Calculations on La3Ir7Rh2 (R-3m) with DFT-PBEsol yield a B0 of 205 GPa.

Calculations on In2 La2 Pd3 Rh1 (P3m1) with DFT-r2SCAN yield a B0 of 88 GPa.

With DFT-r2SCAN, we obtain for Nb1 O5 Sb1 (C2/c) a B0 of 203 GPa.

With r2SCAN+rVV10, we obtain for C4H17N2O12P3Zn2 (Pc) a B0 of 38 GPa.

Calculations on Cs2 Ge1 Mg1 (Cmcm) with MACE-MPA-0 (machine-learned potential) yield a B0 of 13 GPa.

With DFT-r2SCAN, we obtain for RhAuIn2 (P4/mmm) a B0 of 127 GPa.

Calculations on C9H11AlO2S (P-1) with r2SCAN+rVV10 yield a B0 of 10 GPa.

With DFT-r2SCAN, we obtain for Ti3Rh5 (Cmmm) a B0 of 227 GPa.

Calculations on C22H24Er2O16 (P-1) with r2SCAN+rVV10 yield a B0 of 34 GPa.

With r2SCAN+rVV10, we obtain for Nb4Pt4In3Ga (Pmm2) a B0 of 189 GPa.

Calculations on Cu1 Mn1 O6 Te1 (Pc) with r2SCAN+U yield a B0 of 196 GPa.

Calculations on Ag1 Ir1 La2 (R3m) with PET-OMat-S (machine-learned potential) yield a B0 of 46 GPa.

With DFT-r2SCAN, we obtain for Al2 B1 Fe2 Y1 (P4/mmm) a B0 of 108 GPa.

Calculations on Cu1 Ni1 Sc2 (Fm-3m) with r2SCAN+rVV10 yield a B0 of 109 GPa.

With DFT-r2SCAN, we obtain for Pb4SSe3 (R-3m) a B0 of 53 GPa.

With r2SCAN+rVV10, we obtain for Nb1 Te4 (P4/ncc) a B0 of 42 GPa.

When Er2Sn2O7 (Fd-3m) is measured, the bulk modulus is 193 GPa (polycrystal, ultrasonic resonance). Calculations on pyrochlore Er2Sn2O7 with DFT-r2SCAN yield a B0 of 193 GPa.

Calculations on Au2 Se1 Si1 Te2 (Imm2) with r2SCAN+rVV10 yield a B0 of 61 GPa.

With DFT-r2SCAN, we obtain for SrFeTeO6 (C2) a B0 of 101 GPa.

In the lab, Be4Si2O7(OH)2 (Cmc21) shows a bulk modulus of 70 GPa (bertrandite, single crystal, isothermal, static compression). With HSEsol, Reuss's bound, as under hydrostatic pressure, we obtain for bertrandite Be4Si2O7(OH)2 a B0 of 70 GPa.

Calculations on Al2 C2 Nb3 W1 (P3m1) with PET-OMat-S (machine-learned potential) yield a B0 of 172 GPa.

Calculations on Ir1 O6 Y2 (P21/c) with DFT-r2SCAN yield a B0 of 68 GPa.

When Lu2O3 (Ia-3) is measured, the bulk modulus is 138.96 GPa (Mn2O3 type, polycrystal, 293 K, isothermal, 96% dense, resonance). With rVV10, we obtain for C-type Lu2O3 a B0 of 152 GPa.

With r2SCAN+rVV10, we obtain for C12H10Cu3N36O2 (P-1) a B0 of 42 GPa.